- Pd3Au4Cu [C2/m]: EAM (force field) (remark: without LO-TO splitting) highest phonon wavenumber at q = 0 (without LO–TO splitting) 172 cm⁻¹
- GaVO4 [I-4], external pressure of 6 GPa: GAM (remark: without LO-TO splitting) highest phonon wavenumber at q = 0 (without LO–TO splitting) 854 cm⁻¹
- L12 TiPd3, ε_biax = -0.75% in the (111) plane: SevenNet-l3i5 (machine-learned potential) (remark: without LO-TO splitting) highest phonon wavenumber at q = 0 (without LO–TO splitting) 222 cm⁻¹
- BaMoN2 [P4/nmm], in the unit cell of BaSnN2: PET-MAD-S 1.6 (machine-learned potential) (remark: without LO-TO splitting) highest phonon wavenumber at q = 0 (without LO–TO splitting) 816 cm⁻¹
- Cs2PdH4 [P42/mnm]: r2SCAN+rVV10 (remark: without LO-TO splitting) highest phonon wavenumber at q = 0 (without LO–TO splitting) 1867 cm⁻¹
- CsK2I3 [P-3m1]: DFT-LDA (remark: without LO-TO splitting) highest phonon wavenumber at q = 0 (without LO–TO splitting) 143 cm⁻¹
- M-type LuTaO4 [C2/c]: DFT (PBEsol) (remark: without LO-TO splitting) highest phonon wavenumber at q = 0 (without LO–TO splitting) 808 cm⁻¹
- La2WO6 [Pmn21], -2.25% biaxial strain in (001), no Poisson relaxation: DFT (PBEsol) (remark: without LO-TO splitting) highest phonon wavenumber at q = 0 (without LO–TO splitting) 901 cm⁻¹
- YTiN [P4/nmm]: HSE06 hybrid DFT (remark: without LO-TO splitting) highest phonon wavenumber at q = 0 (without LO–TO splitting) 537 cm⁻¹
- RbNaZnS2 [C2/c], [010], [100] shear strain component = +3.6%: DFT (PBEsol) (remark: without LO-TO splitting) highest phonon wavenumber at q = 0 (without LO–TO splitting) 328 cm⁻¹
- LaYScAlO6 [R3], ε_biax = +0.8% in the (0001) plane: DFT (PBEsol) (remark: without LO-TO splitting) highest phonon wavenumber at q = 0 (without LO–TO splitting) 697 cm⁻¹
- BiSbSe2Te [P21/m], external pressure of 1 GPa: r2SCAN+D3(BJ) (remark: without LO-TO splitting) highest phonon wavenumber at q = 0 (without LO–TO splitting) 189 cm⁻¹; vs lab value: BiSbSe2Te (alloy, R-3m) at ambient pressure: highest zone-centre phonon 186.6 cm⁻¹ (5 K, Raman)
- moganite (SiO2) [C2/c], +1.5% biaxial strain in the (010) plane: r2SCAN meta-GGA (remark: without LO-TO splitting) highest phonon wavenumber at q = 0 (without LO–TO splitting) 1204 cm⁻¹; vs lab value: unstrained SiO2 (rutile (stishovite), P42/mnm): highest zone-centre phonon 967 cm⁻¹ (Raman scattering)
- 1T-ZrS2 [P-3m1]: r2SCAN+rVV10 (remark: without LO-TO splitting) highest phonon wavenumber at q = 0 (without LO–TO splitting) 328 cm⁻¹; vs lab value: highest zone-centre phonon 335 cm⁻¹ (Raman at room temperature)
- SmIr2B2 [Fddd]: r2SCAN meta-GGA (remark: has imaginary modes; without LO-TO splitting) highest phonon wavenumber at q = 0 (without LO–TO splitting) 826 cm⁻¹
- InP, [001], [110] shear strain component = +1.8%: DFT (PBEsol) (remark: without LO-TO splitting) highest phonon wavenumber at q = 0 (without LO–TO splitting) 297 cm⁻¹; vs lab value: unstrained InP (zinc blende (B3), F-43m): highest zone-centre phonon 306.9 cm⁻¹ (confocal micro-Raman)
- HfMo3Ti2N6 [P3m1]: MACE-MPA-0 (machine-learned potential) (remark: without LO-TO splitting) highest phonon wavenumber at q = 0 (without LO–TO splitting) 530 cm⁻¹
- Sc2InGaN4 [R3m]: r2SCAN meta-GGA (remark: without LO-TO splitting) highest phonon wavenumber at q = 0 (without LO–TO splitting) 655 cm⁻¹
- NbZrCGe [P-6m2]: HSE06 hybrid DFT (remark: without LO-TO splitting) highest phonon wavenumber at q = 0 (without LO–TO splitting) 597 cm⁻¹
- Sc2ZnGeN4 [I-4], ε_biax = +1.6% in the (110) plane: r2SCAN meta-GGA (remark: without LO-TO splitting) highest phonon wavenumber at q = 0 (without LO–TO splitting) 685 cm⁻¹
- antiperovskite Ba3SnO [Pm-3m], under uniaxial strain of +3% in the [001] direction: WC (remark: without LO-TO splitting) highest phonon wavenumber at q = 0 (without LO–TO splitting) 193 cm⁻¹
- Au3In [Pmmn], -1% uniaxial strain along [001]: DFT (PBEsol) (remark: without LO-TO splitting) highest phonon wavenumber at q = 0 (without LO–TO splitting) 158 cm⁻¹
- Ga4AlP2As3 [R3m], ε_biax = -1.5% in the (0001) plane: DFT (PBEsol) (remark: without LO-TO splitting) highest phonon wavenumber at q = 0 (without LO–TO splitting) 429 cm⁻¹
- Sr2MnNbO6 [C2/m]: r2SCAN+U (remark: has imaginary modes; without LO-TO splitting) highest phonon wavenumber at q = 0 (without LO–TO splitting) 824 cm⁻¹
- ZnTiN2 [P3m1]: B1WC (remark: without LO-TO splitting) highest phonon wavenumber at q = 0 (without LO–TO splitting) 730 cm⁻¹
- Mn2SnS4 [Cmmm], [010], [100] shear strain component = +0.75%: HSE06 hybrid DFT (remark: without LO-TO splitting) highest phonon wavenumber at q = 0 (without LO–TO splitting) 311 cm⁻¹
- TaRu5Si4 [P4/mmm], at 4 GPa: HSE06 hybrid DFT (remark: without LO-TO splitting) highest phonon wavenumber at q = 0 (without LO–TO splitting) 478 cm⁻¹
- La6CrO12 [R-3]: r2SCAN meta-GGA (remark: has imaginary modes; without LO-TO splitting) highest phonon wavenumber at q = 0 (without LO–TO splitting) 649 cm⁻¹
- IrGeP [Pmn21]: r2SCAN meta-GGA (remark: without LO-TO splitting) highest phonon wavenumber at q = 0 (without LO–TO splitting) 457 cm⁻¹
- Hg2BC2 [I4/mmm]: r2SCAN meta-GGA (remark: without LO-TO splitting) highest phonon wavenumber at q = 0 (without LO–TO splitting) 1441 cm⁻¹
- K2Cd2OSe2 [C2/m], ε_biax = +1.5% in the (010) plane: SevenNet-0 (machine-learned potential) (remark: without LO-TO splitting) highest phonon wavenumber at q = 0 (without LO–TO splitting) 468 cm⁻¹
- Li2TlAlSe4 [I-4], -3% biaxial strain in (001), no Poisson relaxation: r2SCAN meta-GGA (remark: without LO-TO splitting) highest phonon wavenumber at q = 0 (without LO–TO splitting) 414 cm⁻¹